First-principles data

Task: estimate the HISS result for the cadmium tin zinc telluride CdSnZn2Te4 (C2/m) (+3% isotropic strain within the (010) plane) (remark: doubtful: this method may have relaxed the cell to another structure than the given one).
Answer: density of electronic states g(E) within roughly 0.2 eV on either side of the Fermi level 0.075 states/eV per atom, elastic strain energy 9.380 meV atom⁻¹ and mean in-plane stress (negative in compression) 0.678 GPa

Q: What does PBEsol give for the (10-11) face of scandium zirconium nitride Sc3Zr2N4 (R-3m) (film thickness 11.0 Å)?
A: The density of electronic states g(E) within roughly 0.2 eV on either side of the Fermi level is 0.512 states/eV per atom.

Task: estimate the PBEsol result for the Cd-Au-Sn compound CdAu2Sn (Pm) (fixed MgAu2Sn cell).
Answer: density of electronic states g(E) within roughly 0.2 eV on either side of the Fermi level 0.305 states/eV per atom, mean Fermi velocity ⟨v_F⟩ 9.460 10⁵ m/s, unscreened plasma energy averaged over polarisation directions 6.921 eV and ⟨ρλ⟩ (orientational average) 11.33 10⁻¹⁶ Ω m²

Q: What does AM05 give for NiCu4 (I4/m) (-2.4% biaxial strain in the (001) plane)?
A: The density of electronic states g(E) within roughly 0.2 eV on either side of the Fermi level is 0.414 states/eV per atom, the elastic strain energy is 7.625 meV atom⁻¹ and the mean in-plane stress (negative in compression) is -5.123 GPa.

Q: What does HSE06 give for the tin zirconium vanadium telluride SnZrVTe6 (Cm)?
A: The density of electronic states g(E) within roughly 0.2 eV on either side of the Fermi level is 0.372 states/eV per atom, the electron spin polarization in an energy window around E_F is 9.27 % and the largest on-site spin moment is 2.038 μB.

Q: What does LAK give for Sc2O (P-3m1)?
A: The density of electronic states g(E) within roughly 0.2 eV on either side of the Fermi level is 0.940 states/eV per atom and the mean Fermi velocity ⟨v_F⟩ is 2.778 10⁵ m/s.

Q: What does TPSS give for GaAlAsN (Pmc2_1)?
A: The density of electronic states g(E) within roughly 0.2 eV on either side of the Fermi level is 0.019 states/eV per atom.

Q: What does WC give for ordered AlSb0.5As0.5 (P4/mmm) (+2.4% strain applied along the [110] axis)?
A: The density of electronic states g(E) within roughly 0.2 eV on either side of the Fermi level is 0.516 states/eV per atom, the mean Fermi velocity ⟨v_F⟩ is 6.272 10⁵ m/s and the axial stress under uniaxial loading (tensile positive) is 2.872 GPa.

Q: What does r²SCAN give for Ge3Sn4C3 (R3m) (10 GPa)?
A: The density of electronic states g(E) within roughly 0.2 eV on either side of the Fermi level is 0.246 states/eV per atom.

Task: estimate the LDA result for Mn2CoS2O4 (Cm) (-1.6% strain applied along the [010] axis).
Answer: density of electronic states g(E) within roughly 0.2 eV on either side of the Fermi level 0.415 states/eV per atom, electron spin polarization in an energy window around E_F 65.95 % and largest on-site spin moment 2.629 μB

Q: What does revTPSS give for the Ti-Rh-Pt compound TiRhPt (P6_3/mmc)?
A: The density of electronic states g(E) within roughly 0.2 eV on either side of the Fermi level is 0.738 states/eV per atom.

Task: estimate the r2SCAN+rVV10 result for the (001) face of Ni-Cu compound NiCu3 (Pmmn) (film thickness 8.6 Å).
Answer: density of electronic states g(E) within roughly 0.2 eV on either side of the Fermi level 0.441 states/eV per atom

Q: What does LDA give for SrGe2P2 (R-3m) (-0.75% uniaxial strain along [0001])?
A: The density of electronic states g(E) within roughly 0.2 eV on either side of the Fermi level is 0.067 states/eV per atom.

Task: estimate the HSE06 result for the Ba-Ir-Sn compound BaIr2Sn2 (I4/mmm).
Answer: density of electronic states g(E) within roughly 0.2 eV on either side of the Fermi level 0.240 states/eV per atom

Task: estimate the vdW-DF-cx result for the Fe-Cd compound Fe5Cd (Cmmm) (fixed Fe5Zn cell).
Answer: density of electronic states g(E) within roughly 0.2 eV on either side of the Fermi level 0.829 states/eV per atom, electron spin polarization in an energy window around E_F -10.18 % and largest on-site spin moment 2.257 μB

Q: What does r²SCAN give for the molybdenum cobalt rhodium germanide MoCoRh5Ge (Pmmm)?
A: The density of electronic states g(E) within roughly 0.2 eV on either side of the Fermi level is 0.654 states/eV per atom.

Task: estimate the HSE06 result for the platinum silicide PtSi4 (Ccce).
Answer: density of electronic states g(E) within roughly 0.2 eV on either side of the Fermi level 0.054 states/eV per atom

Q: What does r2SCAN+rVV10 give for the (10-10) face of lanthanum copper silicide La2Cu3Si (P6_3/mmc) (film thickness 14.3 Å)?
A: The density of electronic states g(E) within roughly 0.2 eV on either side of the Fermi level is 0.535 states/eV per atom.

Q: What does PBEsol give for the Pt-Ru compound PtRu3 (Pm-3m) (fixed PtCu3 cell)?
A: The density of electronic states g(E) within roughly 0.2 eV on either side of the Fermi level is 0.828 states/eV per atom, the mean Fermi velocity ⟨v_F⟩ is 7.171 10⁵ m/s, the unscreened plasma energy averaged over polarisation directions is 9.971 eV and the ⟨ρλ⟩ (orientational average) is 3.761 10⁻¹⁶ Ω m².

Task: estimate the r2SCAN+D3(BJ) result for TiSTe (P-6m2).
Answer: density of electronic states g(E) within roughly 0.2 eV on either side of the Fermi level 0.637 states/eV per atom, electron spin polarization in an energy window around E_F 24.43 % and largest on-site spin moment 0.108 μB

Q: What does LDA give for rock-salt ZrN (-1.5% isotropic strain within the (111) plane)?
A: The density of electronic states g(E) within roughly 0.2 eV on either side of the Fermi level is 0.312 states/eV per atom, the mean Fermi velocity ⟨v_F⟩ is 10.40 10⁵ m/s, the unscreened plasma energy averaged over polarisation directions is 8.920 eV, the intraband plasma frequency ω_p (E ∥ ab) is 8.947 eV, the c-axis unscreened plasma energy is 8.866 eV and the ⟨ρλ⟩ (orientational average) is 6.699 10⁻¹⁶ Ω m².
Measurements on ZrN (Fm-3m) find a plasma energy of 8.07 eV (film, 295 K, Drude-Lorentz fit to published optical spectra), a plasma energy of 8.07 eV (at room temperature, by spectroscopic ellipsometry, on an epitaxial film) and a plasma energy of 7.35 eV (film, 295 K, Drude-Lorentz fit to published optical spectra).

Task: estimate the rMS-RPBEl result for the calcium cobalt antimonide CaCoSb2 (P4/nmm).
Answer: density of electronic states g(E) within roughly 0.2 eV on either side of the Fermi level 0.503 states/eV per atom, electron spin polarization in an energy window around E_F 1.85 % and largest on-site spin moment 0.721 μB

Q: What does WC give for W5Nb3 (P-4m2) (remark: doubtful)?
A: The density of electronic states g(E) within roughly 0.2 eV on either side of the Fermi level is 0.823 states/eV per atom.

Q: What does HISS give for the Zr-Pd-Zn compound Zr4PdZn (P4/mmm)?
A: The density of electronic states g(E) within roughly 0.2 eV on either side of the Fermi level is 0.494 states/eV per atom.